Computed values

| compound | symmetry | case | functional | volume [Å³ per atom] | experimental value |
|---|---|---|---|---|---|
| Bi2 Fe1 O6 Sr1 | R3 | - | r²SCAN+U | 14.7 | - |
| O12 W1 Y6 | R-3 | -2.4% uniaxial strain along [0001] | DFT (PBEsol) | 13.1 | unstrained O12 W1 Y6 (R-3): volume 13.48 Å³/atom (diffraction) |
| Ba1 Mn3 O6 | P2$_{1}$/c | - | r²SCAN+U | 12.9 | - |
| O7 Ru1 Y3 | C222$_{1}$ | - | r2SCAN meta-GGA | 12.9 | - |